- strontium zirconium trioxide in Pnma, no. 62: HSEsol unit cell dimension a 5.785 Å, unit-cell edge length b 8.127 Å, c 5.734 Å; vs observed: a = 4.101 Å (perovskite, on the paper's own axes)
- La2FeAlO6 (lanthanum iron aluminum oxide) in C2/m, no. 12, Zn atom occupying an Al lattice site, 1 in 4: r2SCAN (remark: not the ground state) unit cell dimension a 9.513 Å, unit-cell edge length b 5.454 Å, c 5.517 Å, average distance from the impurity site to the 6 nearest atoms 2.029 Å, relative change in volume per atom 0.884 %
- C4H6N4O3S2 in P-1, no. 2: r2SCAN+D3(BJ) unit cell dimension a 5.233 Å, unit-cell edge length b 8.819 Å, c 9.233 Å, mass density 1.856 g/cm^3, avg. NN distance rNN 1.223 Å, distance from oxygen to the closest atom in its first coordination shell 1.233 Å; vs observed: a = 5.282, b = 8.929, c = 9.352 Å (single crystal, 100 K, single-crystal X-ray diffraction, on the paper's own axes)
- Ca2Bi2O7 (calcium bismuth oxide) in C2/m, no. 12: r2SCAN (remark: doubtful: two programs disagree under PBEsol) unit cell dimension a 7.093 Å
- delafossite copper indium oxide: r2SCAN unit cell dimension a 3.307 Å, c 17.317 Å; vs observed: a = 3.292, c = 17.388 Å (delafossite)
- NbPt4Se8Te2 in P3m1, no. 156, +0.8% biaxial strain in the (0001) plane: r2SCAN+D3(BJ) unit cell dimension a 3.762 Å, c 27.47 Å, mass density 8.681 g/cm^3, avg. NN distance rNN 2.566 Å, distance from niobium to the closest atom in its first coordination shell 2.637 Å, longest center-to-vertex distance in the Nb coordination polyhedron 2.828 Å
- Pt3AgAu in Cm, R3m order: r2SCAN unit cell dimension a 4.845 Å, unit-cell edge length b 8.388 Å, c 11.95 Å, mass density 18.44 g/cm^3, avg. NN distance rNN 2.796 Å
- TaNi2B4 in Immm, at 3 GPa: r2SCAN unit cell dimension a 3.018 Å, unit-cell edge length b 3.169 Å, c 12.42 Å, mass density 9.550 g/cm^3, avg. NN distance rNN 1.931 Å, distance from boron to the closest atom in its first coordination shell 1.758 Å
- Pd2Al in Pnma: r2SCAN unit cell dimension a 5.414 Å, unit-cell edge length b 4.072 Å, c 7.804 Å
- carbon dioxide in R-3m, no. 166, at 3 GPa: HSE06+D3 unit cell dimension a 4.998 Å, c 5.139 Å, mass density 1.972 g/cm^3, avg. NN distance rNN 1.161 Å, distance from carbon to the closest atom in its first coordination shell 1.161 Å, longest center-to-vertex distance in the C coordination polyhedron 1.161 Å; vs observed: CO2 (solid, Pa-3) at ambient pressure: density 1.568 g/cm³ (solid)
- Ga2SeS in P2/m, no. 10, -1% uniaxial strain along [010]: PBEsol unit cell dimension a 4.569 Å, unit-cell edge length b 3.720 Å, c 9.905 Å, mass density 4.943 g/cm^3, avg. NN distance rNN 2.393 Å, distance from gallium to the closest atom in its first coordination shell 2.369 Å
- TiNi2Si2 (titanium nickel silicide) in I4/mmm, no. 139: r2SCAN unit cell dimension a 3.590 Å, c 9.878 Å, mass density 5.777 g/cm^3, avg. NN distance rNN 2.347 Å